r2SCAN+rVV10 run on Cs3NpBr6 (space group P21/c) finished: nearest neighbours (Np–Br) = 2.88 Å, nearest neighbours (Cs–Br) = 3.47 Å
DFT (r2SCAN) run on Pb4MgTi2WO12 (space group I4/mmm) finished: field gradient Vzz (Pb) = 1.73 ×10²¹ V/m², field gradient's asymmetry (Pb) = 0.79, field gradient Vzz (Mg) = 0.066 ×10²¹ V/m², field gradient's asymmetry (Mg) = 0.00, quadrupole coupling size (Mg) = 0.315 MHz, highest NQR line (Mg) = 0.095 MHz
DFT (r2SCAN) run on BaCu2Zn5 (space group Immm) finished: field gradient Vzz (Ba) = -5.97 ×10²¹ V/m², field gradient's asymmetry (Ba) = 0.75, quadrupole coupling size (Ba) = 34.0 MHz, highest NQR line (Ba) = 18.6 MHz, field gradient Vzz (Cu) = 0.51 ×10²¹ V/m², field gradient's asymmetry (Cu) = 0.92
B3LYP run on MoPt2-type VPt2 (space group Immm) finished: lattice constant a = 2.787 Å, lattice constant b = 3.871 Å, lattice constant c = 8.595 Å [experimental value: a = 2.73, b = 3.8, c = 8.323 Å (diffraction, on the paper's own axes)]
r2SCAN+rVV10 run on BaO2(001) (I4/mmm) with a LaSe(100) (Fm-3m) overlayer (remark: this method failed a lab check: work of separation) finished: work of separation = 2.23 J/m²
MACE-MPA-0 (machine-learned potential) run on (1 1 0) Pb3Sn2SeTe4 surface (space group I4/mmm), 12.6 Å thick film finished: surface energy = 0.12 J/m2
r2SCAN+rVV10 run on GeS (space group P63mc) finished: highest phonon frequency = 380 cm-1, highest longitudinal phonon frequency at gamma = 380 cm-1, mean phonon frequency = 186 cm-1, Debye temperature of the mean phonon frequency = 357 K, widest phonon gap = 98 cm-1, zero point energy = 34.6 meV/atom
HSEsol run on LiCu2AsS4 (space group I-4) finished: magnetic moment = 0.00 μB/atom
r2SCAN+rVV10 run on CuInS2(110) (I-42d) with a HgF2(110) (Fm-3m) overlayer finished: work of separation = 1.44 J/m², shortest distance across = 2.04 Å
DFT (r2SCAN) run on CaNi4Sn12 (space group Im-3) finished: reflectance (450 nm) = 66 %, reflectance (550 nm) = 66 %, reflectance (633 nm) = 67 %, reflectance (650 nm) = 66 %
r2SCAN with HSE06 band edges run on Be2GeSiAs4 (space group I-4), Sb_Ge center, in the growth limit that most favours this defect finished: formation energy with Fermi level at valence band top (charge +1) = 0.24 eV, formation energy with Fermi level at valence band top (charge 0) = 1.44 eV
r2SCAN+rVV10 with HSE06 band edges run on Fm-3m PbSe(100) on P-4m2 AlGaAs2(100) [zincblende (110)] finished: valence offset (film less substrate) = 0.233 eV, conduction offset (film less substrate) = -1.21 eV
DFT (PBEsol) run on Fe5Ni6Ga (space group C2/m) finished: lowest optical phonon at the zone centre (negative if imaginary) = 118.4 cm⁻¹
DFT (r2SCAN) run on CrPTe (space group P213) finished: magnetisation = 0.57 T
DFT (r2SCAN) run on Li6BiP (space group R-3m) finished: nearest neighbours (Li–P) = 2.51 Å, nearest neighbours (Li–Li) = 2.65 Å, nearest neighbours (Li–Bi) = 2.84 Å
DFT (r2SCAN) run on Rh2ZrGe (space group Cmcm) finished: plasma frequency = 3.74 eV, rms Fermi velocity = 4.12 ×10⁵ m/s, resistivity times mean free path = 15.4 ×10⁻¹⁶ Ω m², lowest plasma frequency = 3.11 eV, highest plasma frequency = 4.73 eV, resistivity times mean free path along best axis = 9.85 ×10⁻¹⁶ Ω m²